Calculated properties

Crystal, Symmetry, Method, Volume [Å³/atom], experiment
SrAg, Pnma, r²SCAN, 31.6, volume 31.59 Å³/atom (diffraction)
Sn4CdSe5, No. 139, GGA-PBEsol, 25.6, -
GaPdIrZr, No. 119, r²SCAN, 16.0, -
D03 Ta3W, Fm-3m, LDA, 16.7, -